Calculations on HfZr3W2Re6 (Cm) with r2SCAN yield a cell volume per atom of 17.6 Å³ per atom. Calculations on the (10-10) facet of YCo4B (P6/mmm) with RPBE (remark: on the YCo side of (10−10), nearest to Co) yield an activation barrier E_a for dissociating gaseous N2 on the surface, calculated with the RPBE functional of 0.09 eV. Calculations on the complex formed by a substitutional P impurity and H in an interstitial position in C (Fd-3m) with HSE06 yield an E(+/0) - E_VBM of 1.59 eV and an E_CBM - E(+/0) of 3.72 eV. Calculations on cubic double perovskite Ba2YBiO6 with r2SCAN yield a modulus of rigidity of 75.8 GPa, a modulus of elasticity of 190 GPa, a Poisson ratio of 0.25, a volumetric mass density of 6.97 g/cm³, a bulk modulus of 128 GPa and a Ranganathan–Ostoja-Starzewski anisotropy index of 0.18. Calculations on Ba2Mg6Sn3 (P-62m) with r2SCAN yield a 5d-projected local density of states at the Fermi level per eV per barium atom of 0.64, a 5s-projected local density of states at the Fermi level per eV per tin atom of 0.011 and a 5p-projected local density of states at the Fermi level per eV per tin atom of 0.33. With r2SCAN, we obtain for Zr2Be2Zn (Cmmm) a ρλ product along the least favorable axis of 15.2 ×10⁻¹⁶ Ω m². Calculations on NiPS (P3m1) with rVV10 yield a cell volume per atom of 15.7 Å³ per atom. In experiments on NiPS (P213), the volume is 14.16 Å³/atom (diffraction). With r2SCAN+rVV10, we obtain for Ba2AgNpS5 (Cmc2_1) an energy separation to the next valence band of the same spin of 0.09 eV. Calculations on YSc2Pd4Zn (R-3m) with BEEF-vdW yield a density of states within about 0.4 eV of the Fermi energy of 0.647 states/eV per atom. With r2SCAN+U shifted to the HSE06 gap, we obtain for Sr6MnO8 (Fm-3m) an optical absorption edge at 10 μm⁻¹ (direct transitions only) of 3.79 eV, an α_dir(589 nm) of 0.00 per μm and a photovoltaic efficiency limit of a 0.5 μm film from direct optical transitions of 0.8 %. Calculations on the (11-20) surface of AlSiCN (P3m1) (10.8 Å film) with MVS yield a surface EA of 2.90 eV. With MACE-MPA-0 (machine-learned potential), we obtain for Ca2RuAu3O6 (C2/m) a formation energy per atom of -1.42 eV per atom. Calculations on Zn5Bi (P6/mmm) with r2SCAN yield a hyperbolic bandwidth of 0.00 eV and an avg. Im ε_inter for λ from 800 to 2500 nm of 68. With r2SCAN+rVV10 with HSE06 band edges, we obtain for Fm-3m Rh2P(111) on F-43m BAs(111)B (remark: this method failed a lab check: a barrier's change between two metals on one substrate) an electron injection barrier of 1.56 eV and a hole injection barrier of 0.20 eV. Calculations on PdRhF6 (R-3) with r2SCAN yield a stiffness coefficient c15 of -2.2 GPa. With r2SCAN, we obtain for V12Sn3Si (Pmmm) a nearest-neighbour V–V distance of 2.26 Å, a nearest-neighbour bond length d(V–Si) of 2.58 Å and a nearest-neighbour bond length d(V–Sn) of 2.74 Å. With r2SCAN, we obtain for Cu6Zn3Al (P2_1/m) a nearest-neighbour bond length d(Cu–Al) of 2.51 Å, a nearest-neighbour bond length d(Cu–Zn) of 2.52 Å and a nearest-neighbour Cu–Cu distance of 2.54 Å. Calculations on KH4C2PO6 (P2_1) with r2SCAN (remark: signs depend on the cell's orientation) yield a piezoelectric modulus d34 of 8.2 pC/N and a piezoelectric modulus d36 of -1.8 pC/N. Calculations on Co3Mn3Nb2O16 (P1) with r2SCAN+U yield a stiffness coefficient c11 of 257 GPa, a stiffness coefficient c12 of 88.8 GPa, a stiffness coefficient c13 of 82.7 GPa, a stiffness coefficient c22 of 264 GPa, a stiffness coefficient c23 of 85.9 GPa and a stiffness coefficient c33 of 211 GPa. Calculations on Pb3Mn3(TeO6)(PO4)2 (P321) with r2SCAN+U yield a principal component of the electric field gradient at the lead site of -36.0 ×10²¹ V/m², a quadrupole asymmetry parameter for lead of 0.30, a principal component of the electric field gradient at the manganese site of 5.03 ×10²¹ V/m², a quadrupole asymmetry parameter for manganese of 0.74, an absolute value of eQV_zz/h at the manganese nucleus of 40.1 MHz and a position of the highest-frequency peak in the manganese NQR spectrum of 11.1 MHz. Calculations on Ga on Al's site next to a vacancy of N in wurtzite AlN (P63mc) with HSE06 (remark: shallow levels aren't counted) yield a most positive stable charge state of 3 e and a lowest stable charge state of -2 e. With r2SCAN, we obtain for Zr5Si2As (I4/mcm) an imaginary part of the interband dielectric function at 0.5 eV of 85, an imaginary part of the interband dielectric function at 0.75 eV of 39, an imaginary part of the interband dielectric function at 1 eV of 26, an imaginary part of the interband dielectric function at 1.25 eV of 23, an imaginary part of the interband dielectric function at 1.5 eV of 20 and an imaginary part of the interband dielectric function at 2 eV of 15. Calculations on VPd3 (P4/mmm) with SevenNet-0 (machine-learned potential) yield a cell volume per atom of 14.9 Å³ per atom. Measurements on VPd3 (I4/mmm) find a volume of 14.34 Å³/atom (diffraction). Calculations on K2Cd2SSe2 (C2/m) with PET-OMAD-S (machine-learned potential) yield a minimum optical phonon frequency ω_min at the Γ point (imaginary modes negative) of 31.37 cm-1. With optB88-vdW, we obtain for normal spinel MgAl2O4 a cell volume per atom of 9.6 Å³ per atom. In the lab, it shows a volume of 9.42 Å³/atom (diffraction). With MACE-MPA-0 (machine-learned potential), we obtain for Ni2CuAl4 (R3m) (remark: without LO-TO splitting) a highest optical phonon frequency at Γ of 326 cm-1. Calculations on C7H13Br3OTe (P-1) with r2SCAN+rVV10 yield a mean net atomic charge of C from Bader analysis of -0.02 e, a mean net atomic charge of H from Bader analysis of 0.08 e, a mean net atomic charge of O from Bader analysis of -1.16 e, a mean net atomic charge of Te from Bader analysis of 1.34 e and a mean net atomic charge of Br from Bader analysis of -0.35 e. With r2SCAN+rVV10, we obtain for Ca4C3S (R3m) an energy of exfoliation of 88.9 meV/Å^2, an energy per atom required to isolate a layer from the bulk of 155 meV/atom, an exfoliation energy for a more favorable stacking order of 89.9 meV/Å^2, a Fermi-level DOS of the isolated layer of 0.62 per eV per atom and a work function difference ΔΦ between the two faces of the monolayer of 0.04 eV. Calculations on interstitial B diffusion in SiC (F-43m) (3C, 3+ charge state) with r2SCAN yield an energy barrier for three-dimensional migration of 2.91 eV. With r2SCAN, we obtain for ScZnGa2 (R-3m) a density of states within about 0.2 eV of the Fermi energy of 0.326 states/eV per atom, an average electron speed at the Fermi level of 6.220 10⁵ m/s, a direction-averaged Drude plasma frequency of 4.580 eV, an intraband plasma frequency ω_p (E ∥ ab) of 4.459 eV, a Drude plasma frequency for light polarized along c of 4.814 eV and an orientation-averaged ρλ product of 16.74 10⁻¹⁶ Ω m². With WC, we obtain for Ca2La4Sn2AsN (I4/mmm) a cell volume per atom of 29.2 Å³ per atom. Calculations on Ba2Ag8S7 (Pmn2_1) with r2SCAN shifted to the HSE06 gap yield a refractive index extrapolated to infinite wavelength of 2.63, an electronic part of the relative permittivity (ε_el) of 6.91, a refractive index at 589 nm of 3.00, a zero-frequency electronic birefringence Δn(0) of 0.095, a 589 nm birefringence of 0.220 and an optical absorption edge at 1 μm⁻¹ (direct transitions only) of 2.15 eV.